Computed values

C11H10MoNO4Pt (P-1) by HSE06 -> computed E$_{g}$^dir 2.46 eV, computed electronic band gap E$_{g}$ with SOC included 2.45 eV, computed smallest direct gap including spin–orbit coupling (SOC) 2.47 eV
ordered Sc$_{4.5}$In$_{1.5}$N (P$\bar{3}$m1, trigonal) by PBEsol -> compression modulus 91 GPa
BiNbO$_{4}$ (C2/c, monoclinic) by r2SCAN -> C$_{11}$ 245 GPa, C$_{12}$ 50.5 GPa, C$_{13}$ 52.6 GPa, C$_{22}$ 162 GPa, C$_{23}$ 92.4 GPa, C$_{33}$ 222 GPa
C16H10Cl4O6Zn (P-1) by r2SCAN+rVV10 shifted to the HSE06 gap -> index of refraction at 28° to the a-axis for a wavelength of 589 nm 1.70, 589 nm refractive index for polarization 32° off the c-axis 1.78, real part of the refractive index at 589 nm with the electric field 47° off the b axis 1.91
Pd (R$\bar{3}$m, rhombohedral) by r2SCAN -> N(E) within ~0.2 eV of E$_{F}$ 2.183 states/eV per atom, mean magnitude of the group velocity on the Fermi surface 2.376 10⁵ m/s, isotropically averaged Drude plasma energy 6.112 eV, basal-plane Drude plasma energy ħω_p 6.653 eV, intraband plasma energy for polarisation parallel to the c axis 4.851 eV, product of resistivity and electron mean free path, averaged over directions 4.798 10⁻¹⁶ Ω m²; vs experimental value: Pd (Fm-3m): plasma energy 5.67 eV (from infrared Drude fit, optical), plasma energy 6.5 eV (crystalline, Drude fit), plasma energy 5.46 eV (Drude fit by eye to infrared optical constants)
Cs$_{2}$KPBr$_{6}$ (P2$_{1}$/c, monoclinic) by r2SCAN+rVV10 -> 5p-projected electron count per Cs site in the occupied bands 6.0, occupied Cs 5p band centre relative to the VBM -7.17 eV, 3p-projected electron count per K site in the occupied bands 6.0, occupied K 3p band centre relative to the VBM -12.55 eV, 3p-projected electron count per P site in the occupied bands 2.4, 4p-projected electron count per Br site in the occupied bands 5.5
Zn$_{4}$P$_{6}$ON$_{12}$ (I$\bar{4}$3m, cubic) by r2SCAN -> Fröhlich α (holes) 2.67, binding energy of the hole polaron 237 meV, mean energy of the longitudinal polar phonons 85 meV
FrLiPo (P4/nmm), neutral Cu interstitial, 24-atom cell, from the pure elements by PBEsol (remark: doubtful) -> formation energy E$_{f}$ 3.19 eV